Calculated properties

DFT (PBEsol) run on rock-salt TaC, under an applied pressure of 6 GPa finished: DOS near E_F (about ±0.2 eV) = 0.302 states/eV per atom, mean Fermi velocity ⟨v_F⟩ = 9.959 10⁵ m/s, Voigt–Reuss–Hill shear modulus = 238.9 GPa, modulus of elasticity (Hill average) = 590.4 GPa, c11 = 831.1 GPa, c12 = 142.9 GPa; vs experiment: TaC (B1, Fm-3m) at ambient pressure: C11 550 GPa (single crystal, neutron data), C12 150 GPa (single crystal, neutron data); TaC (Fm-3m) at ambient pressure: shear modulus 216 GPa (room-temperature experiment of Brown et al. 1966), Young's modulus 560 GPa
DFT (PBEsol) run on C1 Mo2 N1 Ta2 in I-4m2, No. 119 finished: DOS near E_F (about ±0.2 eV) = 0.451 states/eV per atom, Voigt–Reuss–Hill shear modulus = 158.3 GPa, modulus of elasticity (Hill average) = 400.2 GPa, c11 = 594.4 GPa, c12 = 120.3 GPa, c13 = 174.9 GPa
r2SCAN meta-GGA run on N4 Nb3 Ta1 in P-6m2, No. 187 finished: DOS near E_F (about ±0.2 eV) = 0.170 states/eV per atom, Voigt–Reuss–Hill shear modulus = 218.2 GPa, modulus of elasticity (Hill average) = 539.3 GPa, c11 = 634.0 GPa, c12 = 226.6 GPa, c13 = 166.1 GPa
DFT-LDA run on MoSeTe, sheet (remark: doubtful) finished: DOS near E_F (about ±0.2 eV) = 0.214 states/eV per atom
r2SCAN meta-GGA run on Co2 P1 in Fm-3m, No. 225, fixed Ir2P cell (remark: doubtful) finished: DOS near E_F (about ±0.2 eV) = 0.679 states/eV per atom
rev-vdW-DF2 run on rock-salt LaS in Fm-3m finished: DOS near E_F (about ±0.2 eV) = 0.581 states/eV per atom, mean Fermi velocity ⟨v_F⟩ = 6.826 10⁵ m/s, intraband plasma frequency ω_p (isotropic average) = 5.728 eV, product of resistivity and electron mean free path, averaged over directions = 11.12 10⁻¹⁶ Ω m²
DFT (PBE) run on C1 Mo1 V1 in P3m1, No. 156 finished: DOS near E_F (about ±0.2 eV) = 0.481 states/eV per atom, mean Fermi velocity ⟨v_F⟩ = 4.629 10⁵ m/s
LDA (VWN) run on D022 NbPd3 finished: DOS near E_F (about ±0.2 eV) = 0.469 states/eV per atom, mean Fermi velocity ⟨v_F⟩ = 4.582 10⁵ m/s
r2SCAN meta-GGA run on AlB2-type HfB2 in P6/mmm, No. 191, under an applied pressure of 5 GPa finished: DOS near E_F (about ±0.2 eV) = 0.094 states/eV per atom, intraband plasma frequency ω_p (isotropic average) = 4.881 eV, in-plane Drude plasma frequency = 4.964 eV, unscreened plasma frequency along c = 4.712 eV, product of resistivity and electron mean free path, averaged over directions = 21.50 10⁻¹⁶ Ω m², resistivity–mean free path product in the basal plane = 20.82 10⁻¹⁶ Ω m²
DFT (PBEsol) run on Al3 Co1 Ti1 in P3m1, No. 156 finished: DOS near E_F (about ±0.2 eV) = 0.640 states/eV per atom
RPBE run on Ge2 Pd2 Sr1 in I4/mmm, No. 139 finished: DOS near E_F (about ±0.2 eV) = 0.545 states/eV per atom
DFT (PBE) run on B1 ZrN finished: DOS near E_F (about ±0.2 eV) = 0.339 states/eV per atom, mean Fermi velocity ⟨v_F⟩ = 10.06 10⁵ m/s, intraband plasma frequency ω_p (isotropic average) = 8.711 eV, product of resistivity and electron mean free path, averaged over directions = 6.684 10⁻¹⁶ Ω m²; vs experiment: ZrN (Fm-3m): plasma energy 7.66 eV (film, 295 K, Drude-Lorentz fit to published optical spectra)
r2SCAN meta-GGA run on D022 TiAl3 in I4/mmm, No. 139, +0.8% uniaxial deformation along [001] finished: DOS near E_F (about ±0.2 eV) = 0.394 states/eV per atom, mean Fermi velocity ⟨v_F⟩ = 5.119 10⁵ m/s, intraband plasma frequency ω_p (isotropic average) = 4.457 eV, in-plane Drude plasma frequency = 4.617 eV, unscreened plasma frequency along c = 4.118 eV, product of resistivity and electron mean free path, averaged over directions = 14.31 10⁻¹⁶ Ω m²
DFT (PBEsol) run on Lu1 Tl3 in Pm-3m, No. 221, fixed LuIn3 cell (remark: doubtful) finished: DOS near E_F (about ±0.2 eV) = 0.381 states/eV per atom, mean Fermi velocity ⟨v_F⟩ = 8.346 10⁵ m/s
DFT (PBE) run on Ba2 N1 in R-3m, No. 166, shear strain of +2.25% between the [11-20] and [0001] directions finished: DOS near E_F (about ±0.2 eV) = 0.652 states/eV per atom, mean Fermi velocity ⟨v_F⟩ = 2.780 10⁵ m/s
PW91 run on Cu2 Pt1 W1 in P4/mmm, No. 123, fixed WMo2Pt cell finished: DOS near E_F (about ±0.2 eV) = 1.473 states/eV per atom, mean Fermi velocity ⟨v_F⟩ = 2.393 10⁵ m/s